When monoclinic C18H10Cl2N2O4 (space group P21/c, no. 14) is calculated with HSE06, the theoretical min. direct gap is 1.79 eV and the theoretical band gap in the presence of spin-orbit coupling is 1.79 eV.
When cubic O1 Yb1 (space group Fm-3m, no. 225) is calculated with HSE06, the theoretical min. direct gap is 0.67 eV. When O1 Yb1 (Fm-3m) is measured, the band gap is 0.25 eV (film, optical absorption).
When La2O2(SeO3) (space group Pc) is calculated with HSE06, the theoretical min. direct gap is 5.00 eV and the theoretical band gap in the presence of spin-orbit coupling is 4.95 eV.
We ran r2SCAN on monoclinic Ba2 K3 O6 Tc1 (space group C2/m, no. 12) and found that its theoretical min. direct gap is 0.46 eV.
We ran GW (G0W0@HSE06) on orthorhombic LaTiO3 and found that its theoretical min. direct gap is 2.21 eV, its theoretical band gap in the presence of spin-orbit coupling is 2.09 eV, its spectral weight of the quasiparticle peak at the VBM is 0.74 and its spectral weight of the quasiparticle peak at the CBM is 0.76. Experimentally, LaTiO3 (Pnma) has a band gap of 0.2 eV (orthorhombic perovskite, Mott gap) and a band gap of 0.2 eV (orthorhombic perovskite, Pbnm).
We ran GW (G0W0@r2SCAN) on monoclinic Mo1 O7 Se1 Zn2 (space group P21, no. 4) and found that its theoretical min. direct gap is 6.25 eV, its spectral weight of the quasiparticle peak at the VBM is 0.76, its spectral weight of the quasiparticle peak at the CBM is 0.79, its theoretical band gap in the presence of spin-orbit coupling is 6.25 eV and its theoretical direct band gap with SOC is 6.25 eV.
We ran G0W0@r2SCAN on CsSc(SeO3)2 (space group Pnma) (on the r2SCAN structure) and found that its theoretical min. direct gap is 7.22 eV. As measured, it has an optical gap of 5.2 eV (298 K, UV-vis diffuse reflectance).
We ran HSE06 on inverse weberite ZnFeF5·2H2O and found that its theoretical min. direct gap is 4.74 eV.
We ran HSE06 on monoclinic Ba2 Ce1 S6 Zr1 (space group P21/c, no. 14) and found that its theoretical min. direct gap is 2.29 eV and its theoretical band gap in the presence of spin-orbit coupling is 2.00 eV.
When Ag2Mg3Br8 (space group C2/m) is calculated with HSE06, the theoretical min. direct gap is 4.20 eV and the theoretical band gap in the presence of spin-orbit coupling is 4.15 eV.
When orthorhombic H2 K2 O5 Ru1 (space group P212121, no. 19) is calculated with HSE06, the theoretical min. direct gap is 3.06 eV.
We ran HSE06 on γ-BaAlF5 and found that its theoretical min. direct gap is 9.94 eV.
When monoclinic Fe1 P1 S1 (space group P21/c, no. 14) is calculated with HSE06, the theoretical min. direct gap is 1.59 eV and the theoretical band gap in the presence of spin-orbit coupling is 1.18 eV. In experiments on it, the band gap is 0.25 eV (arsenopyrite type, ceramic, thermal gap, from data above 500 K, resistivity versus temperature).
We ran HSE06 on Mg(VO)4(PO4)4 (space group P1) and found that its theoretical min. direct gap is 2.02 eV.
We ran r2SCANh on monoclinic Cs2 Ge3 Hf3 O16 Rb1 Sb1 (space group Pc, no. 7) and found that its theoretical min. direct gap is 5.21 eV, its density is 4.53 g/cm3 and its energy relative to the most stable decomposition products is 22 meV per atom.
We ran HSE06 on monoclinic C15H17NO3 (space group P21, no. 4) and found that its theoretical min. direct gap is 5.31 eV and its theoretical band gap in the presence of spin-orbit coupling is 5.31 eV.